## orthorhombic KI<sub>2</sub> in Cmme, no. 67
r2SCAN results
volume per atom: 44.7 A^3/atom

## β-BeO
PBEsol+D3(BJ) results
volume per atom: 7.0 A^3/atom
experiment: volume = 6.97 Å³/atom (diffraction)

## cubic ZnTe
vdW-DF-cx results
volume per atom: 29.2 A^3/atom
experiment: volume = 28.22 Å³/atom (diffraction)

## tetragonal NbMoSe in P4/nmm, no. 129
r2SCAN+D4 results
volume per atom: 18.5 A^3/atom

## tetragonal CaMg<sub>3</sub>Ge<sub>4</sub>P<sub>8</sub> in P-4, no. 81
r2SCAN results
volume per atom: 22.8 A^3/atom

## RbPdF3 in R-3m
HSE06 results
volume per atom: 17.6 A^3/atom

## Sr2MnMoO6 in I4/m
r2SCAN results
volume per atom: 12.7 A^3/atom
experiment: Sr2MnMoO6 (P21/c): volume = 12.81 Å³/atom (diffraction)

## WC-type NbN, uniaxial [11-20] strain of +1%
PBE results
volume per atom: 11.0 A^3/atom
experiment: unstrained NbN (P-6m2): volume = 10.44 Å³/atom (diffraction)

## orthorhombic ZnSiAs<sub>2</sub> in Pna2<sub>1</sub>, no. 33
r2SCAN results
volume per atom: 21.5 A^3/atom

## B3 BeSe, uniaxial [111] strain of -1.5%
GFN1-xTB (tight binding) results
volume per atom: 16.8 A^3/atom

## rhombohedral KICl<sub>2</sub> in R-3m, no. 166
PBEsol results
volume per atom: 31.4 A^3/atom
experiment: KICl2 (P21/c): volume = 33.47 Å³/atom (diffraction)

## PbCdI2Br2 in C2/m
r2SCAN+rVV10 results
volume per atom: 35.7 A^3/atom

## orthorhombic MnZn<sub>2</sub>As<sub>2</sub> in Pmm2, no. 25
r2SCAN+rVV10 results
volume per atom: 20.0 A^3/atom

## tetragonal W<sub>3</sub>Ta in P4<sub>2</sub>/mmc, no. 131
EAM (force field) results
volume per atom: 17.1 A^3/atom

## B1 InP
r2SCAN results
volume per atom: 20.7 A^3/atom
experiment: InP (F-43m): volume = 25.27 Å³/atom (diffraction)

## TaW3Se8 in Imm2
rev-vdW-DF2 results
volume per atom: 20.9 A^3/atom